Tables give the first ionisation energy of osmium as 8.44 eV.

What is the first ionisation energy of rhodium? It is 7.46 eV.

Tables give the first ionisation energy of helium as 24.59 eV.

The element scandium has a first ionisation energy of 6.56 eV.

Tables give the first ionisation energy of tantalum as 7.55 eV.

The first ionisation energy of barium is 5.21 eV.